Computed values

At the a Pourbaix diagram (r2SCAN, with tabulated energies of ions and oxides) level, orthorhombic Ba2SiO4 in Pnma (pH: 7) shows a driving force to decompose in water at pH 7 and 1.23 V of 0.31 eV per atom, a share of its atoms other than O and H that dissolve or leave as gas at pH 7 and 1.23 V of 100 % and a volume of the solids with oxygen that it turns into at pH 7 and 1.23 V, over its own of 0.0.

At the a Pourbaix diagram (r2SCAN+U, with tabulated energies of ions and oxides) level, triclinic La16CdNi7Ir8O48 in P-1 (pH: 7) shows a driving force to decompose in water at pH 7 and 1.23 V of 0.21 eV per atom, a share of its atoms other than O and H that dissolve or leave as gas at pH 7 and 1.23 V of 75 % and a volume of the solids with oxygen that it turns into at pH 7 and 1.23 V, over its own of 0.3.